compound & space group & system & theory & cell volume per atom [Å3/atom] & observed \\
\hline
C$_{14}$H$_{12}$CuN$_6$NiO$_2$ & C2/c, monoclinic & - & r2SCAN+rVV10 & 10.2 & - \\
In$_2$GaAlP$_4$ & Pmm2, orthorhombic & - & GGA-PBEsol & 22.7 & - \\
Ga2AlB2As5 & Cm & - & MACE-MPA-0 (machine-learned potential) & 19.4 & - \\
Nd$_2$NI$_3$ & C2/m, monoclinic & - & r2SCAN+rVV10 & 32.7 & - \\
cobalt(II) telluride (CoTe) & P4/nmm, tetragonal & - & r2SCAN+rVV10 & 22.0 & - \\
AgAs$_3$ & R$\bar{3}$m, rhombohedral & - & GGA-PBEsol & 19.1 & - \\
YCuZn6 & R-3m & - & r²SCAN & 16.0 & - \\
SnGe$_5$ & P3m1, trigonal & - & PET-OMat-S (machine-learned potential) & 26.0 & - \\
C5H4N2O3S2 & P-1 & - & r2SCAN+D3(BJ) & 10.8 & volume 11.38 Å³/atom (293 K, diffraction) \\
K$_3$Ag$_2$HgF$_9$ & C2/m, monoclinic & - & r²SCAN & 16.6 & - \\
YAg$_2$F$_6$ & C2/m, monoclinic & - & r²SCAN & 15.6 & - \\
CoPdGe$_2$ & Pmc2$_1$, orthorhombic & - & r²SCAN & 14.5 & - \\
Li$_4$NBr & R$\bar{3}$m, rhombohedral & - & LAK & 13.8 & - \\
MgY$_2$B$_6$ & P6/mmm, hexagonal & - & PET-MAD-S 1.6 (machine-learned potential) & 11.4 & - \\
CsSnTeS2 & P1 & - & r²SCAN & 37.2 & - \\
stannite Cu2CdSnSe4 & I-42m & +4.5% uniaxial strain along [001] & HSEsol & 24.1 & unstrained Cu2CdSnSe4 (I-42m): volume 24.26 Å³/atom (diffraction) \\